Ti2AlB6 in P6/mmm, No. 191 | r²SCAN | CIE L*: 77 | a* value: 0.00 | color parameter b*: 0.00 | metric chroma C*ab: 0.00
Ca2MnIrO6 in C2/m, No. 12 | r2SCAN+U | plasma energy: 0.48 eV | Fermi velocity vF (rms): 1.03 ×10⁵ m/s | figure of merit ρ0λ: 249 ×10⁻¹⁶ Ω m² | lowest plasma frequency ωp: 0.38 eV | maximum plasma energy ħω_p: 0.58 eV | electrical resistivity times electron mean free path (ρ·λ) for transport along the best axis: 170 ×10⁻¹⁶ Ω m²
WS2/PdSe2 van der Waals heterostructure | r2SCAN+rVV10 with HSE06 band edges | conduction band lineup (WS2 measured from PdSe2): -0.0574 eV
ScGe2 in Cmcm, No. 63 | PET-OMat-S (machine-learned potential) | lowest zone-centre optic mode frequency (negative when imaginary): 86.78 cm-1
Rb3Ag2ZnF9 in P-3m1, No. 164 | r²SCAN | energy above hull (E_hull): 9 meV per atom | cohesive energy: 3.47 eV atom⁻¹ | D_calc: 5.03 g/cm^3
C15 CaPd2 in Fd-3m, (111) surface, ending in Ca over 3 Pd | r²SCAN | E_vac − EF: 2.15 eV
InF in P4/nmm, No. 129 | r2SCAN with spin–orbit coupling (remark: The undoped crystal's own electrons and holes change the coefficient by 10 μV/K or more up to 10²¹ per cm³ at 300 K, up to 10²¹ at 600 K and up to 10²¹ at 900 K, and the second set's often at heavier doping and lower temperature too. Those values, of which some even have their sign reversed, hang on the overlap, and on giving electrons and holes the same relaxation time. r2SCAN can close a real gap. HSE06 gives these bands no gap) | undoped electrical conductivity over relaxation time along the a axis at 300 K: 120 ×10¹⁸ per Ω m s | undoped electrical conductivity over relaxation time along the a axis at 600 K: 120 ×10¹⁸ per Ω m s | undoped electrical conductivity over relaxation time along the a axis at 900 K: 130 ×10¹⁸ per Ω m s | relaxation-time-normalized electrical conductivity of the undoped crystal parallel to the c axis at 300 K: 71 ×10¹⁸ per Ω m s | relaxation-time-normalized electrical conductivity of the undoped crystal parallel to the c axis at 600 K: 72 ×10¹⁸ per Ω m s | relaxation-time-normalized electrical conductivity of the undoped crystal parallel to the c axis at 900 K: 72 ×10¹⁸ per Ω m s
AuBi3O6 in P2/m, No. 10 | GGA-PBEsol | electron effective mass: 1.16 m_e
MoSi2-type OsAl2 | r²SCAN | electronic dielectric permittivity εel (r2SCAN meta-GGA): 15.39
Ta4Ir in I4/m, No. 87 | PET-OMat-S (machine-learned potential) | lowest zone-centre optic mode frequency (negative when imaginary): 101.3 cm-1
antiperovskite Ca3BiN in Pm-3m | HSE06 | ion-clamped dielectric constant: 9.14 | refraction index: 3.02 | Δn: 0.000 | reflectivity below the band gap: 0.253 | electronic contribution to the polarizability: 20.3 Å³ per formula unit
SrLa in P-3m1, No. 164 | r²SCAN | cell volume per atom: 46.0 Å³ per atom
La2Zr2O5S2 in I4/mmm, No. 139, conduction electrons | r2SCAN with spin–orbit coupling | maximum PF/τ at 600 K with a Seebeck coefficient of at least 100 μV/K in magnitude: 10 ×10¹⁰ W/(m K² s) | maximum PF/τ at 900 K with a Seebeck coefficient of at least 100 μV/K in magnitude: 23 ×10¹⁰ W/(m K² s)
Y6TaO12 in R-3, No. 148 | r²SCAN | equilibrium volume at 300 K: 13.69 Å³ per atom | theoretical density at a temperature of 300 K: 5.79 g/cm^3 | bulk modulus without zero-point or thermal effects: 162 GPa
CrNbSe4S in P21/m, No. 11 | r2SCAN+rVV10 | interlayer slip barrier per unit area: 3.75 meV/Å^2 | interlayer sliding barrier (at the harder gap if there are two): 3.75 meV/Å^2
KPt2Pb2 in C2/m, No. 12 | r²SCAN | ρλ product along the least favorable axis: 29.7 ×10⁻¹⁶ Ω m²
Li2HfPd2 in I4/mmm, No. 139 | r²SCAN | imaginary part of the interband dielectric function at 3 eV: 7.5 | imaginary part of the interband dielectric function at 5 eV: 6.6
TiMnSi in P-62m, No. 189 | r²SCAN | plasma energy: 2.18 eV | Fermi velocity vF (rms): 2.42 ×10⁵ m/s | figure of merit ρ0λ: 28.9 ×10⁻¹⁶ Ω m² | lowest plasma frequency ωp: 1.47 eV | maximum plasma energy ħω_p: 3.15 eV | electrical resistivity times electron mean free path (ρ·λ) for transport along the best axis: 15.1 ×10⁻¹⁶ Ω m²
La2MgNi3Ga4 in P-4m2, No. 115 | r²SCAN | unscreened Drude ħω_p: 3.88 eV | lowest principal unscreened plasma frequency: 2.27 eV | energy of the lowest-lying plasmon: 13.36 eV | −ε1/ε2 at 633 nm: 0.46 | solar absorptance of an opaque sample: 38 % | luminous transmittance of a 10 nm thick film: 34 %
La2Si2ON4 in P21, (10-1) surface | GGA-PBEsol | surface energy σ: 1.18 J m-2
Cs2AlInC4O12 in P-1, No. 2, on the lattice of Cs2AlGaC4O12 | evGW0@r2SCAN | theoretical minimum direct energy gap: 7.445 eV
P63/mmc Ti3AlC2(0001) on P6/mmm LaZn5(0001) | r2SCAN+rVV10 | work of separation (WoS): 4.04 J m-2 | shortest interatomic distance across the interface: 2.71 Å | CPD: 0.00603 eV
CdTiO3 in Pnma, +0.8% uniaxial strain along [001] | GGA-PBEsol | electron effective mass: 0.81 m_e
FrKH2 in R-3m, No. 166 | r2SCAN+rVV10 | mean Bader atomic volume of francium: 44.3 Å3 | mean Bader atomic volume of potassium: 24.6 Å3 | mean Bader atomic volume of hydrogen: 20.2 Å3
LaYS2 in R-3m, No. 166, Va_La[0], 28-atom cell, from the pure elements | HSE06 (remark: doubtful: it includes the strain energy of another functional's geometry) | formation energy E_f: 1.70 eV
Ca3MnGa3Ge2 in P-62m | r²SCAN | enthalpy of formation: -0.51 eV atom⁻¹
(10-11) α-quartz-type BeF2 surface | r²SCAN | surface energy σ: 0.82 J m-2
RbPbPS4 in P212121, No. 19 | r2SCAN+rVV10 | energy above hull (E_hull): 0.0 meV per atom | cohesive energy: 3.66 eV atom⁻¹ | D_calc: 4.04 g/cm^3 | heat of formation with spin-orbit effects included: -0.798 eV atom⁻¹; vs expt.: RbPbPS4 (phase not stated): density 4.053 g/cm³ (153 K, X-ray density, below the 182-184 K transition)
ZnSc4N2S in P-6m2, No. 187 | r²SCAN | S 3p electron count per atom (filled states): 4.8 | centroid of the occupied S 3p PDOS (EF = 0): -4.79 eV
m-HfO2, H_i–H_i | HSE06 | M_tot (q = +2): 0 μB | M_tot (q = 0): 0 μB | M_tot (q = -2): 0 μB
Sr4SiGeO8 in F222, No. 22 | HSE06 | lowest zone-centre optic mode frequency (negative when imaginary): 72.73 cm-1
rutile TiO2 | r²SCAN | cell volume per atom: 10.4 Å³ per atom; vs expt.: volume 10.41 Å³/atom (diffraction)